Computed values

Task: estimate the HSE06 + SOC result for electrons in beta-mercuric chromate.
Answer: peak τ-scaled power factor σS²/τ at 300 K 8.1 ×10¹⁰ W/(m K² s), peak τ-scaled power factor σS²/τ at 600 K 20 ×10¹⁰ W/(m K² s) and peak τ-scaled power factor σS²/τ at 900 K 33 ×10¹⁰ W/(m K² s)

Task: estimate the BEEF-vdW result for monoclinic C$_{10}$H$_9$NO$_2$ in P2$_1$, #4 (at p = 2 GPa).
Answer: volume 9.2 Å^3/atom
In the lab, C10H9NO2 (P21) at ambient pressure shows a volume of 9.85 Å³/atom (294 K, diffraction).

Task: estimate the DFT (r2SCAN) result for a (0001)-oriented NiAs-type nickel antimonide surface (Sb termination above Ni and, on the other side, Ni termination above Sb).
Answer: average surface formation energy 1.30 J m-2 and mean surface stress (f$_{xx}$ + f$_{yy}$)/2 (tension positive) 1.8 N/m

Q: What does DFT (r2SCAN) give for monoclinic Cs$_2$Tl$_3$NpO$_6$ in C2/m, #12?
A: The energy separation ΔE to the next valence band is 0.38 eV.